r2SCAN's bands with HSE06's correction to the gap (without spin-orbit coupling) gives ZnGaBS4 [I-4] (temperature: 300, doping: 19) a calculated band gap of the band structure used (negative for band overlap) of 3.74 eV.

r2SCAN+rVV10 gives a (10-11)-oriented trigonal BaGaSnH surface [#156] (remark: may be polar) a γ_surf of 0.90 J m⁻².

r2SCAN+rVV10 predicts that NiCoO3 [R-3] has a magnetic energy difference ΔE = E_other − EFM (lowest-energy other order) of 54.7 meV per magnetic atom.

r²SCAN predicts that hexagonal CuMn3Te3Br [#194] has a crystal density of 5.83 g/cm3 and a cohesive energy per atom of 3.20 eV atom⁻¹.

r²SCAN gives monoclinic PtSnO4 [#10] a volume per atom of 11.5 Å³ per atom.

r²SCAN gives rock-salt PbSe [#225] ((001) plane strained biaxially by +0.8%) a directionally averaged hole effective mass (harmonic mean) of 0.143 m_e, a strain energy per atom of 1.532 meV per atom and an average in-plane stress (σxx + σyy)/2 (tensile > 0) of 1.056 GPa. As measured, unstrained PbSe (Fm-3m) has a hole mass of 0.34 m_e (300 K).

r2SCANh gives AsP [P3m1] a calculated electronic band gap of 1.10 eV. Experiment gives P0.5As0.5 (alloy, Cmce) a band gap of 0.26 eV (absorption edge from polarised infrared reflection).

r2SCAN+rVV10 gives monoclinic TaI3Br [#12] a formation enthalpy of -0.63 eV atom⁻¹.

r²SCAN gives tetragonal Y2Rh2In [#127] a shear elastic modulus of 33.8 GPa and a Young's modulus E of 92 GPa.

r²SCAN gives orthorhombic CsAgCl2 a volume per atom of 30.1 Å³ per atom. As measured, it has a volume of 29.84 Å³/atom (diffraction).

r2SCAN, of the electrons alone, at long wavelengths predicts that triclinic LaTe2O5Cl [#2] has a refractive index anisotropy (Δn) of 0.207 and a refraction index of 2.055.

r2SCAN+rVV10 predicts that tetragonal Rb2PbBr2Cl4 [#139] has a volume per atom of 30.7 Å³ per atom.

PET-OMAD-S (machine-learned potential) predicts that rock-salt KF (external pressure of 6 GPa) has a volume per atom of 16.4 Å³ per atom. Experiment gives KF (Fm-3m) at ambient pressure a volume of 19.11 Å³/atom (diffraction).

GGA-PBE predicts that trigonal ordered In0.5Ga0.5As [#156] ((0001) plane strained biaxially by -0.5%) has a unit-cell edge length a of 4.189 angstrom, a c-axis length of 6.969 angstrom, a crystal density of 5.242 g/cm3, an average nearest-neighbor distance of 2.538 angstrom, a shortest bond length from As to its first coordination sphere of 2.495 angstrom and a largest As–ligand distance in the first coordination shell of 2.680 angstrom.

r2SCAN+U predicts that rhombohedral NaLa2FeO6 [#148] has a current spin polarization P (maximized over direction) of 0.0 %, a maximal altermagnetic spin-splitting energy of 0.00 eV and a mean altermagnetic band splitting of 0.000 eV.

HSE predicts that monoclinic RbSeCN [#8] has a calculated direct band gap of 4.78 eV.